[PET-MAD (a learned potential that was trained on r2SCAN), at its own relaxed structure and not DFT's] CdI2-type MgI2 in P-3m1: formation enthalpy = -1.2 eV atom⁻¹; vs experiment: formation enthalpy -364.1 kJ/mol, or -1.258 eV/atom (quoted from a thermochemical compilation)
[r2SCAN] intermetallic TaW in P2_1/m: theoretical E_g^SOC = 0.00 eV
[PBEsol] lithium copper antimonide (LiCuSb) in F-43m, (110) facet: specific surface energy = 0.9 J/m^2
[PBEsol] intermetallic ZrPd2Au in I4/mmm, at 10 GPa: lowest optical-branch frequency at the BZ center (negative for an imaginary mode) = 138.3 1/cm
[PET-OMat-S+D3(BJ) (machine-learned potential)] Sn5S6Se4 in C2/m, sheet, 1 layer: energy of cleavage = 0.3 J/m^2
[optB88-vdW] A15 Mo3Si: shear modulus of a randomly oriented polycrystal = 122 GPa, Young's modulus (isotropic average) = 314 GPa, aggregate Poisson's ratio = 0.288, C11 = 456 GPa, C12 = 142 GPa, C13 = 142 GPa; vs experiment: Young's modulus 304.11 GPa, C11 505 GPa (single crystal, nanoindentation)
[PET-MAD-S 1.6 (machine-learned potential)] lithium radium rhenium oxide (LiRa2ReO6) in Fm-3m: cell volume per atom = 14 Å3/atom
[r2SCAN] yttrium copper oxide (YCu3O4) in Pm-3n: average spin moment per Cu atom including induced moments = 0.66 Bohr magnetons
[PET-OMAD-S (machine-learned potential)] intermetallic Pt2HgSn4 in R-3m: bulk modulus B = 83 GPa
[PBEsol] Cd4Se7TeZn4 in Pmm2: electron band mass = 0.06 m_e
[r2SCAN] intermetallic Zr3WMn8 in P1: product of resistivity and electron mean free path along the least favourable axis = 42.2 ×10⁻¹⁶ Ω m², charge-current spin polarization P_j = 16 %
[r2SCAN + spin-orbit coupling] BaBi2Ta2O9 in I4/mmm: energy separation of the spin-split valence bands = 0.00 meV, coefficient α of the SOC-induced valence-band spin splitting = 0.00 eV Å, conduction-electron spin splitting = 0.00 meV, conduction-band spin-splitting constant α = 0.00 eV Å
[PBEsol] lithium magnesium mercury arsenide (Li2MgHgAs2) in P-4m2: lowest optical-branch frequency at the BZ center (negative for an imaginary mode) = 61.23 1/cm
[r2SCAN] intermetallic NiCu3 in Pmmm: ε_2 at 3 eV excluding the intraband (Drude) term = 9.5, ε_2 at 5 eV excluding the intraband (Drude) term = 5.5
[LDA] Ge3O8Sr2 in C2/m (remark: doubtful): orientationally averaged effective hole mass (harmonic average) = 2.734 m_e
[r2SCAN] intermetallic Zr8Pd3In in P4/mmm: ε_2 at 0.5 eV excluding the intraband (Drude) term = 53, ε_2 at 0.75 eV excluding the intraband (Drude) term = 41, ε_2 at 1 eV excluding the intraband (Drude) term = 34, ε_2 at 1.25 eV excluding the intraband (Drude) term = 32, ε_2 at 1.5 eV excluding the intraband (Drude) term = 34, ε_2 at 2 eV excluding the intraband (Drude) term = 27
[vdW-DF-cx] intermetallic SrCaCu2 in Amm2: mean density of states in a window of roughly ±0.2 eV centred on E_F = 0.558 states/eV per atom, mean Fermi speed = 5.114 10⁵ m/s
[r2SCAN] Zr6RuSb2 in P-62m: bulk modulus B = 122 GPa
[HSE06] intermetallic ZrV2Al2 in P4/mbm: lowest optical-branch frequency at the BZ center (negative for an imaginary mode) = 90.56 1/cm
[r2SCAN] lanthanum oxide (LaO2) in I4/mmm: formation enthalpy = -2.9 eV atom⁻¹
[r2SCAN+rVV10] intermetallic Sn4Bi3 in R-3m: formation enthalpy = 0.1 eV atom⁻¹
[r2SCAN+U] MoO(SO4) in P-1: average atomic basin volume of molybdenum from Bader analysis = 11.3 Å³, average atomic basin volume of sulfur from Bader analysis = 3.4 Å³, average atomic basin volume of oxygen from Bader analysis = 14.7 Å³
[r2SCAN] intermetallic V2FePd in P4/mmm: electronic density of states at the Fermi level N(E_F) = 0.76 per eV per atom
[PBEsol] Nb15In in Pm-3m, +4.5% shear strain between [001] and [110]: theoretical energy band gap = 0.0 eV
[SCAN+rVV10] intermetallic Ag3Al5 in P2/m, neutral vacancy on the Al sublattice (next to 4 Ag and 8 Al), periodic cell with 32 atoms: mean density of states in a window of roughly ±0.4 eV centred on E_F = 0.329 states/eV per atom
[r2SCAN shifted to the HSE06 gap + spin-orbit coupling] thallium calcium bismuth chloride (TlCa2BiCl8) in P2/m: RI (long-wavelength limit) = 1.90, ion-clamped dielectric constant = 3.62, index of refraction at 589 nm = 1.97, birefringence in the long-wavelength limit = 0.015, birefringence at a wavelength of 589 nm = 0.011, photon energy at which the direct absorption coefficient reaches 1 μm⁻¹ = 3.56 eV
[r2SCAN] intermetallic Hf2Fe7 in C2/m: shear modulus G = 72 GPa
[r2SCAN] zinc blende AlP: constant-volume specific heat capacity at 298 K = 0.705 J/g·K
[HSE06 + spin-orbit coupling] c-O2Zr, electrons: thermoelectric power at room temperature and a carrier density of 1e+18 cm⁻³ = -553 uV/K, thermoelectric power at room temperature and a carrier density of 1e+19 cm⁻³ = -356 uV/K, thermoelectric power at room temperature and a carrier density of 1e+20 cm⁻³ = -169 uV/K, thermoelectric power at room temperature and a carrier density of 1e+21 cm⁻³ = -50 uV/K
[r2SCAN] intermetallic La2Fe3Co in R-3m: product of resistivity and electron mean free path along the least favourable axis = 14.0 ×10⁻¹⁶ Ω m², charge-current spin polarization P_j = -8 %
[r2SCAN+rVV10] Fm-3m Xe(110) on Pnma Ca2Ge(011): interfacial work of separation = 0.134 J/m^2, shortest distance across the interface = 3.47 Å, interface dipole Δ = -0.528 eV
[PET-OMat-S (machine-learned potential)] GeSi2Sn2 in R3m, -0.8% [0001] uniaxial strain: cell volume per atom = 27 Å3/atom